monoclinic La₃Y₂NpN₆ [C2/m] | hybrid DFT (HSE06) | calculated band gap 0.00 eV
trigonal Sr₂In₃Al [P3m1] | DFT (r2SCAN) | reflectance (450 nm) 61 % | reflectance (550 nm) 68 % | reflectance (633 nm) 70 % | reflectance (650 nm) 70 %
K2Pb2Ge2O7 [P-3] | G0W0 with spin-orbit coupling | calculated band gap 4.94 eV
orthorhombic neodymium chromite | r2SCAN+U | nearest neighbours (Cr–O) 1.98 Å | nearest neighbours (Nd–O) 2.36 Å
Y2NiAlO6 [P21/c], (010) surface, ending in O over O and Y | r2SCAN+U | surface energy 1.44 J/m2
Li5ReO6 [C2/m] | hybrid DFT (HSE06) | electronic permittivity 3.92 | refractive index 1.98 | birefringence 0.063 | reflectance below the gap 0.108 | electronic polarisability 12.1 Å³ per formula unit
Ni (111)/monolayer BiOI contact | r2SCAN+rVV10 | unrelaxed work of separation 0.701 J/m² | spacing 2.51 Å | work function of the contact 4.94 eV | change of vacuum level on adding the sheet -0.759 eV
monoclinic zinc orthovanadate [C2/m] | HSE06+BSE | binding energy of the lowest direct exciton 1.182 eV | energy of the lowest bright exciton 3.401 eV | refractive index at 589 nm with excitons 2.118
orthorhombic La₃BO₃N₂ [Pnma], S_N center, site 4c at 0.23 0.25 0.53 | r2SCAN with HSE06 band edges (remark: further charges may be stable) | transition level above valence band (+1/0) 2.13 eV | transition level below conduction band (+1/0) 0.02 eV
tetragonal Na₃CoO₂ [P4₂/mnm] | DFT (r2SCAN) | shear modulus 14.3 GPa | Young's modulus 38.6 GPa | Poisson ratio 0.35 | density 2.65 g/cm³ | hydrostatic bulk modulus 43.5 GPa | universal anisotropy index 2.9
hexagonal Mg₂NiAl [P6₃/mmc] | DFT (r2SCAN) | density of states within about 0.2 eV of the Fermi level 0.327 states/eV per atom
monoclinic Gd₄FeO₄Se₄ [C2/m] | DFT (r2SCAN) | mean Bader basin volume (Gd) 15.7 Å³ | mean Bader basin volume (Fe) 9.8 Å³ | mean Bader basin volume (O) 12.2 Å³ | mean Bader basin volume (Se) 34.0 Å³
Rb3PO4 [Pnma], (011) surface, ending in Rb over Rb and O | DFT (r2SCAN) | outer atoms move out from slab middle (Rb) -0.42 Å
orthorhombic GaAlO₃ [Pna2₁] | r2SCAN+rVV10 | net magnetic moment 0.00 μB/atom
CuZn(110) on ZrO2(110) (polar orthorhombic hafnia structure) | r2SCAN+rVV10 with HSE06 band edges | electron barrier 1.98 eV
orthorhombic Ge₂S₃ [Pnma] | r2SCAN and r2SCAN+rVV10 | highest polar longitudinal frequency 369 cm-1
orthorhombic AgTaS₃ [Cmcm], free carriers (electrons) | HSE06+SOC | Seebeck coefficient at 600 K (doping 1e+18 per cm³) -272 μV/K | Seebeck coefficient at 600 K (doping 1e+19 per cm³) -294 μV/K | Seebeck coefficient at 600 K (doping 1e+20 per cm³) -130 μV/K | Seebeck coefficient at 600 K (doping 1e+21 per cm³) -53 μV/K
orthorhombic Hf₃GeO [Cmcm], -2.4% uniaxial strain along [100] | optB88-vdW (remark: doubtful: the k-mesh, or the interpolation on it, may be too coarse) | density of states within about 0.2 eV of the Fermi level 0.307 states/eV per atom
hexagonal Mg₄RuIrSn₂ [P6̄m2] | DFT (r2SCAN) | states at the Fermi level per eV per atom of its element (Ru 4d) 1.21 | states at the Fermi level per eV per atom of its element (Ir 5d) 0.65 | states at the Fermi level per eV per atom of its element (Sn 5s) 0.048 | states at the Fermi level per eV per atom of its element (Sn 5p) 0.73
elpasolite cesium silver bismuth chloride | DFT-PBE | isotropic shear modulus 7.53 GPa | isotropic Young's modulus 20.4 GPa | isotropic Poisson's ratio 0.352 | elastic constant C11 33.0 GPa | elastic constant C12 17.9 GPa | elastic constant C13 17.9 GPa; vs measured: C11 42.8 GPa (single crystal, 293 K, Brillouin light scattering), C12 21.2 GPa (single crystal, 293 K, Brillouin light scattering)
Cd3ZnTe4 [P-43m], Te on Cd's site | r2SCAN+rVV10 with HSE06 band edges (remark: further charges may be stable) | zero phonon line (electron capture at charge +1) 1.24 eV | relaxation energy (electron capture at charge +1) 0.46 eV | mean phonon energy (electron capture at charge +1) 13 meV | classical barrier to nonradiative capture (electron capture at charge +1) 0.33 eV | emission peak if radiative (electron capture at charge +1) 0.78 eV | emission width at 300 K (electron capture at charge +1) 0.37 eV
tetragonal SrZnSbF (101) [P4/nmm], Sb-terminated, with ZnF beneath, from the bulk band edges | hybrid DFT (HSE06) | surface ionization energy 4.39 eV
rhombohedral lithium hexafluoroniobate [R3̄] | DFT (r2SCAN) | volume 13.3 Å³/atom
CsCl-type CuBe | DFT (r2SCAN) | shear modulus 80.5 GPa | Young's modulus 206 GPa | Poisson ratio 0.28 | density 6.31 g/cm³ | hydrostatic bulk modulus 156 GPa | universal anisotropy index 2.4